Simulation summary

We ran DFT (PBEsol) on pyrite FeS₂ and found that its lowest q = 0 optical phonon frequency ν_opt (minus sign if imaginary) is 222.2 cm⁻¹, its α_V/3 (300 K) is 7.211 ppm/°C, its Grüneisen coefficient at a temperature of 300 K is 1.498, its constant-pressure heat capacity at 300 K is 60.78 J/(mol K) and its absolute entropy at 298.15 K is 49.74 J/(mol K). In experiments on it, the linear thermal expansion coefficient is 9.13 10⁻⁶/K (pyrite, 313 K), the Grüneisen parameter is 1.5 (at normal volume (V/V0 = 1)), the heat capacity is 62.17 J/(mol K) (298 K) and the standard entropy is 52.9 J/(mol K) (pyrite, 298 K). We ran PET-OMAD-S (machine-learned potential) on WMoSi₄ (space group P4/mmm) and found that its lowest q = 0 optical phonon frequency ν_opt (minus sign if imaginary) is 150.2 cm⁻¹, its α_V/3 (300 K) is 7.170 ppm/°C, its in-plane (⊥ c) coefficient of linear thermal expansion at 300 K is 7.354 ppm/°C, its CTE ∥ c at 300 K is 6.801 ppm/°C, its Grüneisen coefficient at a temperature of 300 K is 1.666 and its constant-pressure heat capacity at 300 K is 129.90 J/(mol K). We ran PET-OMAD-S (machine-learned potential) on TiMo₂ (space group I4/mmm) and found that its lowest q = 0 optical phonon frequency ν_opt (minus sign if imaginary) is 213.4 cm⁻¹, its α_V/3 (300 K) is 6.267 ppm/°C, its in-plane (⊥ c) coefficient of linear thermal expansion at 300 K is 4.850 ppm/°C, its CTE ∥ c at 300 K is 9.102 ppm/°C, its Grüneisen coefficient at a temperature of 300 K is 1.441 and its constant-pressure heat capacity at 300 K is 69.54 J/(mol K). We ran self-consistent phonons (a learned potential corrected by PBEsol, on DFT's structure as the potential relaxed it when warm) on RbTlO₂ (space group R3̄m) (temperature: 300) and found that its F_vib(300 K) from SCPH with a PBEsol-corrected MLIP is -12.2 meV per atom, its S_vib(300 K) from SCPH with a PBEsol-corrected MLIP is 125.2 J/(mol K) and its temperature above which SCPH gives no imaginary phonon modes (PBEsol-corrected potential) is 0.0 K. When PbMgSe₂ (space group R3̄m) is calculated with DFT (PBEsol), the absolute entropy at 298.15 K is 167.96 J/(mol K). We ran r²SCAN, quasi-harmonic to first order, at constant pressure on Zn₅Al (space group Cmmm) and found that its C_P (r²SCAN, T = 300 K) is 154.8 J/(mol K). When half-Heusler MgPtSb (space group F-43m) is calculated with DFT (PBEsol), the lowest q = 0 optical phonon frequency ν_opt (minus sign if imaginary) is 137.3 cm⁻¹, the α_V/3 (300 K) is 11.53 ppm/°C, the Grüneisen coefficient at a temperature of 300 K is 1.821, the constant-pressure heat capacity at 300 K is 73.11 J/(mol K) and the absolute entropy at 298.15 K is 109.11 J/(mol K). We ran PBEsol, quasi-harmonic to first order, at constant pressure, with the electrons' part, if any on La₄Pt₃ (space group I4̄3d) and found that its C_p at 300 K (PBEsol) is 180.6 J/(mol K). When fcc Ca (at 6 GPa) is calculated with DFT (PBEsol) (remark: doubtful: the smearing may have much effect on the result), the α_V/3 (300 K) is 8.039 ppm/°C, the Grüneisen coefficient at a temperature of 300 K is 0.667 and the constant-pressure heat capacity at 300 K is 24.73 J/(mol K). Measurements on Ca (Fm-3m) at ambient pressure find a Grüneisen parameter of 1.1. Measurements on Ca (fcc, Fm-3m) at ambient pressure find a linear thermal expansion coefficient of 22 10⁻⁶/K (298 K) and a heat capacity of 6.29 cal/(mol K). When rutile SnO₂ (space group P4₂/mnm) (rutile-type starting structure) is calculated with DFT (PBEsol), the absolute entropy at 298.15 K is 56.10 J/(mol K). Experiment gives it a standard entropy of 49.04 J/(mol K) (298.15 K). When AlB2-type ScB₂ is calculated with PET-OMAD-S (machine-learned potential), the lowest q = 0 optical phonon frequency ν_opt (minus sign if imaginary) is 414.0 cm⁻¹, the α_V/3 (300 K) is 5.590 ppm/°C, the in-plane (⊥ c) coefficient of linear thermal expansion at 300 K is 1.681 ppm/°C, the CTE ∥ c at 300 K is 13.41 ppm/°C, the Grüneisen coefficient at a temperature of 300 K is 1.063 and the constant-pressure heat capacity at 300 K is 49.50 J/(mol K). As measured, it has a linear thermal expansion coefficient of 7.1 10⁻⁶/K (293 to 873 K, average over directions) and a linear thermal expansion coefficient of 7.6 10⁻⁶/K (AlB2 type, along c, 293 to 873 K, X-ray diffraction). We ran DFT (PBEsol) on Pb₂SnS₂Se (space group P3̄m1) and found that its lowest q = 0 optical phonon frequency ν_opt (minus sign if imaginary) is 42.13 cm⁻¹, its α_V/3 (300 K) is 22.22 ppm/°C, its in-plane (⊥ c) coefficient of linear thermal expansion at 300 K is 25.03 ppm/°C, its CTE ∥ c at 300 K is 16.59 ppm/°C, its Grüneisen coefficient at a temperature of 300 K is 2.481 and its constant-pressure heat capacity at 300 K is 153.12 J/(mol K). When NaYS₂ (space group R3̄m) is calculated with DFT (PBEsol), the lowest q = 0 optical phonon frequency ν_opt (minus sign if imaginary) is 128.6 cm⁻¹, the α_V/3 (300 K) is 16.91 ppm/°C, the in-plane (⊥ c) coefficient of linear thermal expansion at 300 K is 12.41 ppm/°C, the CTE ∥ c at 300 K is 25.93 ppm/°C, the Grüneisen coefficient at a temperature of 300 K is 1.382 and the constant-pressure heat capacity at 300 K is 94.72 J/(mol K). We ran PBEsol, quasi-harmonic to first order, at constant pressure, with the electrons' part, if any on PrRhTl4Pb (space group P4/mmm) and found that its C_p at 300 K (PBEsol) is 179.9 J/(mol K). When IrSn2 (space group Fm-3m) is calculated with PET-OMAD-S (machine-learned potential), the lowest q = 0 optical phonon frequency ν_opt (minus sign if imaginary) is 144.7 cm⁻¹, the α_V/3 (300 K) is 9.689 ppm/°C, the Grüneisen coefficient at a temperature of 300 K is 1.839, the constant-pressure heat capacity at 300 K is 73.62 J/(mol K) and the absolute entropy at 298.15 K is 119.70 J/(mol K). When K2NiF4 (space group I4/mmm) (element: Ni) is calculated with PET-OMat, harmonic (on a structure that the potential relaxed and DFT didn't), the ω_upper/ω_lower of the lowest phonon gap (MLIP, 1 if none) is 1, the zero-point vibrational energy (ZPVE) from a machine-learning interatomic potential is 37.6 meV per atom, the vibrational entropy at 298 K by a learned potential is 211.4 J/(mol K), the harmonic heat capacity at 298 K by a learned potential is 158.9 J/(mol K), the MLIP-predicted mean nickel phonon frequency is 224 cm⁻¹ and the single-axis rms vibrational amplitude of nickel at 298 K with a machine learning interatomic potential is 0.084 Å. When CdS (space group Cmc21) is calculated with DFT (PBEsol), the α_V/3 (300 K) is 2.974 ppm/°C, the Grüneisen coefficient at a temperature of 300 K is 0.355, the constant-pressure heat capacity at 300 K is 46.32 J/(mol K) and the absolute entropy at 298.15 K is 73.04 J/(mol K). Measurements on CdS (P63mc) find a Grüneisen parameter of 0.61 (298 K) and a standard entropy of 69 J/(mol K) (298 K). Measurements on CdS (wurtzite, P63mc) find a linear thermal expansion coefficient of 4 10⁻⁶/K and a heat capacity of 48.6 J/(mol K) (single crystal, 298 K). When In3Bi2 (space group P-3m1) is calculated with a learned potential, harmonic, at constant volume, on a structure that the potential relaxed and DFT didn't, the harmonic heat capacity at 298 K by a learned potential is 123.5 J/(mol K). When BaAlSiH (space group Cm) is calculated with PET-OMAD-S (machine-learned potential), the α_V/3 (300 K) is 13.46 ppm/°C, the Grüneisen coefficient at a temperature of 300 K is 1.238, the constant-pressure heat capacity at 300 K is 75.12 J/(mol K) and the absolute entropy at 298.15 K is 97.64 J/(mol K). When SnGe₃O₈ (space group Immm) is calculated with DFT (PBEsol), the α_V/3 (300 K) is 5.729 ppm/°C, the Grüneisen coefficient at a temperature of 300 K is 1.220, the constant-pressure heat capacity at 300 K is 216.0 J/(mol K) and the absolute entropy at 298.15 K is 187.7 J/(mol K). When LaPd2Pt2Au (space group Cmmm) (element: La) is calculated with PET-MAD, harmonic (on a structure that the potential relaxed and DFT didn't), the ω_upper/ω_lower of the lowest phonon gap (MLIP, 1 if none) is 1, the zero-point vibrational energy (ZPVE) from a machine-learning interatomic potential is 19.7 meV per atom, the vibrational entropy at 298 K by a learned potential is 273.0 J/(mol K), the harmonic heat capacity at 298 K by a learned potential is 145.8 J/(mol K), the MLIP-predicted mean lanthanum phonon frequency is 80 cm⁻¹ and the single-axis rms vibrational amplitude of lanthanum at 298 K with a machine learning interatomic potential is 0.108 Å. When NaGd3As2S2 (space group R-3m) is calculated with PET-OMat, harmonic (on a structure that the potential relaxed and DFT didn't), the ω_upper/ω_lower of the lowest phonon gap (MLIP, 1 if none) is 1, the zero-point vibrational energy (ZPVE) from a machine-learning interatomic potential is 25.8 meV per atom, the vibrational entropy at 298 K by a learned potential is 300.8 J/(mol K) and the harmonic heat capacity at 298 K by a learned potential is 191.2 J/(mol K). We ran DFT (PBEsol) on layered LiNbO₂ and found that its absolute entropy at 298.15 K is 57.92 J/(mol K). When LiPt (space group P6̄m2) is calculated with DFT (PBEsol), the absolute entropy at 298.15 K is 56.92 J/(mol K). When LiYCSe (space group C2/m) is calculated with a learned potential, harmonic, on a structure that the potential relaxed and DFT didn't, the ω_upper/ω_lower of the lowest phonon gap (MLIP, 1 if none) is 1.34, the zero-point vibrational energy (ZPVE) from a machine-learning interatomic potential is 56.5 meV per atom and the vibrational entropy at 298 K by a learned potential is 99.2 J/(mol K). We ran r²SCAN, harmonic, at constant volume on LaCu₃Al₂ (space group Cmmm) and found that its r2SCAN harmonic phonon heat capacity at 298 K is 140.4 J/(mol K). We ran PET-OMAD-S (machine-learned potential) on Be (space group P6₃/mmc) and found that its lowest q = 0 optical phonon frequency ν_opt (minus sign if imaginary) is 466.4 cm⁻¹, its α_V/3 (300 K) is 12.82 ppm/°C, its in-plane (⊥ c) coefficient of linear thermal expansion at 300 K is 13.91 ppm/°C, its CTE ∥ c at 300 K is 10.63 ppm/°C, its Grüneisen coefficient at a temperature of 300 K is 1.380 and its constant-pressure heat capacity at 300 K is 15.92 J/(mol K). Experimentally, Be (P63/mmc) has a linear thermal expansion coefficient of 12 10⁻⁶/K (at STP), a linear thermal expansion coefficient of 12 10⁻⁶/K (α, hcp, in the basal plane, 293 K), a linear thermal expansion coefficient of 11.1 10⁻⁶/K (hcp, along c, 323 K, X-ray diffraction), a Grüneisen parameter of 1.2 (295 K, experimental ambient value of the thermodynamic parameter) and a heat capacity of 16.9 J/(mol K) (298 K). We ran DFT (PBEsol) on InAl₃As₄ (space group R3m) and found that its lowest q = 0 optical phonon frequency ν_opt (minus sign if imaginary) is 41.25 cm⁻¹, its α_V/3 (300 K) is 4.416 ppm/°C, its Grüneisen coefficient at a temperature of 300 K is 0.576, its constant-pressure heat capacity at 300 K is 181.04 J/(mol K) and its absolute entropy at 298.15 K is 242.64 J/(mol K). We ran PBEsol, quasi-harmonic to first order, at constant pressure, with the electrons' part, if any on SrCdBiH (space group P3̄m1) and found that its C_p at 300 K (PBEsol) is 86.8 J/(mol K). We ran r²SCAN+rVV10, harmonic on Cs₂PdPt₂S₄ (space group Fmmm) and found that its r2SCAN ratio of the top to the bottom of the first phonon gap (1 if gapless) is 1.32, its r2SCAN zero-point vibrational energy is 32.5 meV per atom and its DFT (r2SCAN) vibrational entropy at T = 298 K is 333.0 J/(mol K). We ran PBEsol, harmonic on TbAuSi (space group P6₃mc) and found that its phonon entropy at 298 K calculated with the PBEsol functional is 118.5 J/(mol K), its lowest phonon frequency at cell-doubling q-points (PBEsol, negative if imaginary) is 29 cm⁻¹, its ω_max(Γ) (PBEsol, no NAC) is 311 cm⁻¹, its mean vibrational frequency calculated with the PBEsol functional is 150 cm⁻¹, its ZPE (PBEsol) is 27.9 meV per atom and its edge ratio ν_high/ν_low of the lowest-frequency vibrational band gap calculated with PBEsol (1 if no gap opens) is 1.08. We ran a learned potential, harmonic, at constant volume, on a structure that the potential relaxed and DFT didn't on Ca₄SnW₂O₁₂ (space group R3̄) and found that its harmonic heat capacity at 298 K by a learned potential is 363 J/(mol K).